Task: estimate the DFT (r2SCAN) result for MgRh2P (Pnma).
Answer: hull distance 0.0 meV/atom, cohesive energy of the solid 4.78 eV/atom, density of states at the Fermi energy 0.37 per eV per atom, Sommerfeld constant without mass enhancement 3.48 mJ/(mol K²) and crystal density 7.59 g/cm³

Q: What does r2SCAN+rVV10 give for La2SiTe (P4/mmm)?
A: The hull distance is 93 meV/atom, the cohesive energy of the solid is 5.24 eV/atom, the density of states at the Fermi energy is 0.28 per eV per atom, the Sommerfeld constant without mass enhancement is 2.64 mJ/(mol K²), the crystal density is 5.62 g/cm³ and the formation energy per atom including spin-orbit coupling is -1.293 eV/atom.

Q: What does DFT (r2SCAN) give for Ho3In5 (Cmcm)?
A: The hull distance is 0.0 meV/atom, the density of states at the Fermi energy is 0.45 per eV per atom, the Sommerfeld constant without mass enhancement is 8.40 mJ/(mol K²) and the crystal density is 8.79 g/cm³.

Q: What does DFT (r2SCAN) give for Ca3Pd4Sn4 (Immm)?
A: The hull distance is 69 meV/atom, the cohesive energy of the solid is 3.96 eV/atom, the density of states at the Fermi energy is 0.47 per eV per atom, the Sommerfeld constant without mass enhancement is 12.2 mJ/(mol K²), the crystal density is 6.65 g/cm³ and the formation energy per atom including spin-orbit coupling is -0.709 eV/atom.

Task: estimate the r2SCAN+rVV10 result for Ca6S5 (C2/m).
Answer: isochoric molar heat capacity at 50 K 47 J/(mol K), isochoric molar heat capacity at 100 K 148 J/(mol K), isochoric molar heat capacity at 200 K 231 J/(mol K), isochoric molar heat capacity at 298 K 253 J/(mol K), isochoric molar heat capacity at 600 K 268 J/(mol K) and isochoric molar heat capacity at 1000 K 273 J/(mol K)

Task: estimate the DFT (r2SCAN) result for CeCrP2N6 (C2/c).
Answer: hull distance 79 meV/atom, cohesive energy of the solid 5.19 eV/atom, density of states at the Fermi energy 0.20 per eV per atom, Sommerfeld constant without mass enhancement 4.8 mJ/(mol K²) and crystal density 5.29 g/cm³

Task: estimate the DFT (r2SCAN) result for ScTiNi (Pnma).
Answer: hull distance 0.0 meV/atom, cohesive energy of the solid 4.81 eV/atom, density of states at the Fermi energy 0.63 per eV per atom, Sommerfeld constant without mass enhancement 4.47 mJ/(mol K²) and crystal density 5.01 g/cm³

Q: What does PBEsol+DMFT give for NiCu3In2 (P-3m1) (-1.2% (10-10) biaxial strain)?
A: The Sommerfeld coefficient γ is 5.088 mJ/(mol K²).

Q: What does DFT (r2SCAN) give for CdGeO3 ilmenite (R-3)?
A: The phonon entropy S_ph(50 K) is 7.0 J/(mol K), the phonon entropy S_ph(100 K) is 25.0 J/(mol K), the phonon entropy S_ph(200 K) is 63.0 J/(mol K), the phonon entropy S_ph(298 K) is 97.0 J/(mol K), the phonon entropy S_ph(600 K) is 171.0 J/(mol K) and the phonon entropy S_ph(1000 K) is 232.0 J/(mol K).

Q: What does r2SCAN+rVV10 give for BaSrMgAs2 (Cmc21)?
A: The isochoric molar heat capacity at 50 K is 49.0 J/(mol K), the isochoric molar heat capacity at 100 K is 90.5 J/(mol K), the isochoric molar heat capacity at 200 K is 113.5 J/(mol K), the isochoric molar heat capacity at 298 K is 119.5 J/(mol K), the isochoric molar heat capacity at 600 K is 123.5 J/(mol K) and the isochoric molar heat capacity at 1000 K is 124.0 J/(mol K).

Task: estimate the PBEsol+DMFT result for FeRhAs2 (Pmn21).
Answer: Sommerfeld coefficient γ 4.368 mJ/(mol K²)

Task: estimate the r2SCAN+rVV10 result for In5Bi3 (I4/mcm).
Answer: phonon entropy S_ph(50 K) 144.0 J/(mol K), phonon entropy S_ph(100 K) 263.2 J/(mol K), phonon entropy S_ph(200 K) 396.0 J/(mol K), phonon entropy S_ph(298 K) 475.2 J/(mol K), phonon entropy S_ph(600 K) 613.6 J/(mol K) and phonon entropy S_ph(1000 K) 716.0 J/(mol K)

Q: What does DFT (r2SCAN) give for NiIr5 (Cm)?
A: The hull distance is 78 meV/atom, the cohesive energy of the solid is 6.64 eV/atom, the density of states at the Fermi energy is 1.13 per eV per atom, the Sommerfeld constant without mass enhancement is 16.02 mJ/(mol K²), the crystal density is 20.51 g/cm³ and the formation energy per atom including spin-orbit coupling is 0.065 eV/atom.

Task: estimate the r2SCAN+rVV10 result for La2Ag5Cl12 (P-1).
Answer: hull distance 49 meV/atom, cohesive energy of the solid 3.65 eV/atom, density of states at the Fermi energy 0.24 per eV per atom, Sommerfeld constant without mass enhancement 10.8 mJ/(mol K²) and crystal density 4.47 g/cm³

Task: estimate the PET-OMAD-S (machine-learned potential) result for InAl2P3 (Imm2).
Answer: minimum optical phonon frequency ω_min at the Γ point (imaginary modes negative) 82.69 cm⁻¹, mean linear thermal expansivity at 300 K 3.517 ppm/°C, heat-capacity-weighted average of the mode Grüneisen parameters at 300 K 0.499, molar heat capacity at constant pressure and 300 K 128.58 J/(mol K) and entropy at 298.15 K 152.58 J/(mol K)

Task: estimate the DFT (r2SCAN) result for Ga3O3(PO4) (R3m).
Answer: phonon entropy S_ph(50 K) 10 J/(mol K), phonon entropy S_ph(100 K) 43 J/(mol K), phonon entropy S_ph(200 K) 118 J/(mol K), phonon entropy S_ph(298 K) 184 J/(mol K), phonon entropy S_ph(600 K) 337 J/(mol K) and phonon entropy S_ph(1000 K) 465 J/(mol K)

Q: What does PBEsol+DMFT give for RuRhPt2Al4 (P4mm)?
A: The Sommerfeld coefficient γ is 6.648 mJ/(mol K²).

Q: What does PBEsol+DMFT at 600 K with a fixed double counting give for V5CoGa4 (P4/m) (double counting: fixed, bands: pbesol, kelvin: 600)?
A: The magnetic-ion PDOS normalized to the total DOS at the poorer DMFT gap edge (0 when the gap is absent or determined by a wide band) is 0.00 % and the electronic heat capacity coefficient by DMFT is 35 mJ/(mol K²).

Task: estimate the DFT (r2SCAN) result for Zn2SnO4 (Cmmm).
Answer: phonon entropy S_ph(50 K) 10.5 J/(mol K), phonon entropy S_ph(100 K) 38.5 J/(mol K), phonon entropy S_ph(200 K) 96.6 J/(mol K), phonon entropy S_ph(298 K) 146.3 J/(mol K), phonon entropy S_ph(600 K) 252.0 J/(mol K) and phonon entropy S_ph(1000 K) 337.4 J/(mol K)

Task: estimate the DFT (r2SCAN) result for CdSnF6 (R-3).
Answer: isochoric molar heat capacity at 50 K 45.6 J/(mol K), isochoric molar heat capacity at 100 K 93.6 J/(mol K), isochoric molar heat capacity at 200 K 145.6 J/(mol K), isochoric molar heat capacity at 298 K 168.8 J/(mol K), isochoric molar heat capacity at 600 K 190.4 J/(mol K) and isochoric molar heat capacity at 1000 K 196.0 J/(mol K)

Q: What does r2SCAN+rVV10 give for Cu3(SeO3)2F2 (C2/m)?
A: The phonon entropy S_ph(50 K) is 43 J/(mol K), the phonon entropy S_ph(100 K) is 113 J/(mol K), the phonon entropy S_ph(200 K) is 234 J/(mol K), the phonon entropy S_ph(298 K) is 328 J/(mol K), the phonon entropy S_ph(600 K) is 524 J/(mol K) and the phonon entropy S_ph(1000 K) is 681 J/(mol K).

Task: estimate the DFT (r2SCAN) result for Th2CP (R-3m).
Answer: hull distance 0.0 meV/atom, cohesive energy of the solid 6.80 eV/atom, density of states at the Fermi energy 0.41 per eV per atom, Sommerfeld constant without mass enhancement 3.88 mJ/(mol K²), crystal density 9.44 g/cm³ and formation energy per atom including spin-orbit coupling -1.085 eV/atom

Q: What does DFT (r2SCAN) give for NiMnTe3 (R-3)?
A: The hull distance is 124 meV/atom, the cohesive energy of the solid is 3.19 eV/atom, the density of states at the Fermi energy is 0.61 per eV per atom, the Sommerfeld constant without mass enhancement is 7.25 mJ/(mol K²), the crystal density is 6.92 g/cm³ and the formation energy per atom including spin-orbit coupling is -0.254 eV/atom.

Q: What does PBEsol+DMFT give for a (100)-oriented CaCoNiGe2 surface (I-4m2) (4.0 Å thick)?
A: The Sommerfeld coefficient γ is 13.090 mJ/(mol K²).

Task: estimate the DFT (r2SCAN) result for WMo5 (Cmmm).
Answer: hull distance 1 meV/atom, cohesive energy of the solid 6.02 eV/atom, density of states at the Fermi energy 0.50 per eV per atom, Sommerfeld constant without mass enhancement 7.14 mJ/(mol K²), crystal density 11.71 g/cm³ and formation energy per atom including spin-orbit coupling 0.003 eV/atom

Q: What does DFT (r2SCAN) give for La3Ru (Pnma)?
A: The phonon entropy S_ph(50 K) is 49.2 J/(mol K), the phonon entropy S_ph(100 K) is 104.8 J/(mol K), the phonon entropy S_ph(200 K) is 169.6 J/(mol K), the phonon entropy S_ph(298 K) is 208.8 J/(mol K), the phonon entropy S_ph(600 K) is 278.0 J/(mol K) and the phonon entropy S_ph(1000 K) is 328.8 J/(mol K).

Q: What does PET-OMAD-S (machine-learned potential) give for GaAs (P63/mmc)?
A: The minimum optical phonon frequency ω_min at the Γ point (imaginary modes negative) is 87.94 cm⁻¹, the mean linear thermal expansivity at 300 K is 11.70 ppm/°C, the linear thermal expansivity normal to the c-axis at 300 K is 2.614 ppm/°C, the α_c at 300 K is 29.88 ppm/°C, the heat-capacity-weighted average of the mode Grüneisen parameters at 300 K is 1.238 and the molar heat capacity at constant pressure and 300 K is 49.16 J/(mol K).
Experiment gives GaAs (F-43m) a linear thermal expansion coefficient of 5.7 10⁻⁶/K (293 to 473 K), a Grüneisen parameter of 0.75 (high-temperature value, thermal expansion) and a heat capacity of 47.3 J/(mol K) (300 K, handbook value). Experiment gives GaAs (zincblende, F-43m) a linear thermal expansion coefficient of 5.9 10⁻⁶/K (300 K).

Task: estimate the r2SCAN, quasi-harmonic to first order, at constant pressure, with the electrons' part, if any result for Ta7Cr (R-3m).
Answer: C_p(300 K) from r2SCAN 200.0 J/(mol K)

Task: estimate the PBEsol+DMFT result for L12 TiIr3 (+2% (111) biaxial strain).
Answer: Sommerfeld coefficient γ 7.148 mJ/(mol K²)

Task: estimate the PBEsol+DMFT result for W2RuIr (C2/m).
Answer: Sommerfeld coefficient γ 7.696 mJ/(mol K²)

Q: What does PBEsol+DMFT give for TiRuCoGa (F-43m) (at 4 gigapascals)?
A: The Sommerfeld coefficient γ is 1.148 mJ/(mol K²).

Task: estimate the PET-OMat, harmonic, on a structure that the potential relaxed and DFT didn't result for HfRuTaO7 (P21/c).
Answer: MLIP ratio of the top to the bottom of the first phonon gap (1 if gapless) 1, ZPE (MLIP) 67.4 meV/atom and S_vib (298 K, MLIP) 190 J/(mol K)